Calculated properties

trirutile-type MgTa2O6 / r²SCAN / crystal density: 7.81 g/cm3 / decomposition energy (negative if stable): 6 meV/atom / cohesive energy: 6.99 eV/atom
chalcopyrite ZnSiN2 / r²SCAN+rVV10 / crystal density: 4.96 g/cm3 / decomposition energy (negative if stable): 6 meV/atom / cohesive energy: 5.04 eV/atom
CsKH2 (P4/mmm) / PBEsol / crystal density: 2.661 g/cm3 / average nearest-neighbor distance: 2.999 Å / mean interatomic distance between potassium and its 6 nearest neighbouring atoms: 3.006 Å / mean interatomic distance between cesium and its 6 nearest neighbouring atoms: 3.006 Å
Nb2Bi (I4/mmm) / r²SCAN / crystal density: 9.75 g/cm3 / cohesive energy: 5.00 eV/atom / density of states at the Fermi level: 0.40 per eV per atom
SrWS4 (I41/a) / PET-OMAD-S (machine-learned potential) / volume: 25.1 A^3/atom
CsNaCdTe2 (I-4m2) / r²SCAN+rVV10 / ΔEf: -1.00 eV/atom
CaY3Pd4 (Im-3m) / r²SCAN / volume: 21.4 A^3/atom
RuB2 (Fddd) / PET-OMAD-S (machine-learned potential) / volume: 8.8 A^3/atom; vs measured: RuB2 (Pmmn): volume = 8.97 Å³/atom (diffraction)
GaSb–20% GaAs solid solution with 10^15.3 cm⁻³ Be doping, grown at 550 °C (anion share 0.42) / VASP (PBEsol with hybrid band edges) / log10 of the hole concentration in cm⁻³: 17.20 / acceptor level measured from the valence-band edge: 0.0121 eV / thermodynamic supersaturation: -1.04 eV
c-BN, -4.5% biaxial strain in the (001) plane / PBEsol / volume: 5.5 A^3/atom; vs measured: unstrained BN (F-43m): volume = 5.91 Å³/atom (diffraction)
RaPdHg (P-62m) / r²SCAN / volume: 28.6 A^3/atom
AlCr2Ta3O12 (I41md) / r²SCAN+U / crystal density: 7.49 g/cm3 / decomposition energy (negative if stable): 14 meV/atom
PbBi2TeS3 (R-3m) / r²SCAN+rVV10 / volume: 28.1 A^3/atom
SnSi5 (I-4m2) / PET-MAD-S 1.6 (machine-learned potential) (remark: without LO-TO splitting) / top zone-centre optical mode: 483 cm⁻¹
IrTa3S6 (P6322) / r²SCAN / G: 85 GPa / Young's modulus: 208 GPa
Bi2AcO4I (P4/mmm) / r²SCAN+D4 / crystal density: 8.66 g/cm3
MgYTl (P-62m) / PBE / ΔEf: -0.35 eV/atom
HfZrTiN3 (I4mm) / vdW-DF-cx / computed bandgap: 0.00 eV
Ge5C3 (P-43m) / PBE / volume: 14.9 A^3/atom
S phase (MgCuAl2), compare: elements / LDA / DFT-LDA atomic volume: 15.66 A^3/atom / formation energy in the local density approximation: -0.202 eV/atom; vs measured: volume = 16.55 Å³/atom (diffraction), formation enthalpy = -63.3 kJ/mol
Y4Bi3Sb (Pm-3m), +4.5% shear strain between [110] and [001] / optB88-vdW / frequency of the lowest Γ-point optical mode (negative values denote imaginary frequencies): 50.91 cm⁻¹
CsCuMgTe2 (P3m1) / r²SCAN+rVV10 / volume: 32.4 A^3/atom
K3Fe2Br2Cl7 (C2/m) / r²SCAN+U+rVV10 / magnetic moment per atom: 0.00 μB/atom
half-Heusler TiCoAs (F-43m) / r²SCAN / crystal density: 7.00 g/cm3 / decomposition energy (negative if stable): -153 meV/atom / cohesive energy: 4.95 eV/atom
CdZnS2 (Cm) / LDA / hole eff. mass (directional harmonic avg.): 0.329 mₑ
CsCuMn2S3 (Fmmm) / PBE / magnetic moment per atom: 0.00 μB/atom
Sc2MoC2N (P63/mmc) / anisotropic Eliashberg theory in PBEsol / superconducting transition temperature from anisotropic Eliashberg theory: 35.6 K
SiB2O5 (C2) / r²SCAN / crystal density: 1.90 g/cm3 / decomposition energy (negative if stable): 33 meV/atom / cohesive energy: 6.60 eV/atom
Ti2CO (R-3m) / r²SCAN / Debye temperature (elastic): 816.7 K
CsNaO (Pnma) / r²SCAN+rVV10 / computed bandgap: 2.49 eV
SnGeSe2 (Pmc21), nanosheet, 1 layer / rev-vdW-DF2 / cleaving energy: 0.51 J/m^2
rutile GeO2 / PBEsol / unit-cell parameter a: 4.426 Å / c-axis length: 2.887 Å / crystal density: 6.144 g/cm3 / average nearest-neighbor distance: 1.885 Å / shortest bond length from O to its first coordination sphere: 1.885 Å / maximum first-shell bond length around oxygen: 1.917 Å; vs measured: a = 4.39, c = 2.86 Å (rutile), density = 6.239 g/cm³ (α, tetragonal, 293 K)